DFT results

Compound	Space group	System	Theory	Calculated E_gap [eV]	observed
GeTiO4	C222_1, no. 20	-	HSE03	5.84	-
Ba4Bi2O9	P-1	-	HSE06	2.23	-
AgCNS	Pnnm, no. 58	-1.5% biaxial strain in the (001) plane	HSE06	3.46	AgCNS (C2/c): band gap 3.4 eV (powder, nanostructure, diffuse reflectance)
TiRuIr6	P4/mmm	-	HSE06	0.00	-
Tl2SnS3	C2/m, no. 12	on the r2SCAN+rVV10 structure	HISS	1.58	band gap 1.44 eV (indirect)
Ba2ZrTiO6	Fm-3m, no. 225	-	HSE06	3.90	Ba2ZrTiO6 (alloy, Pm-3m): band gap 3.3 eV (diffuse reflectance)
Li6Mn5O10	Cm, no. 8	-	HSE06	2.19	-
SiGeC2	P-4m2	-	B1WC	2.36	-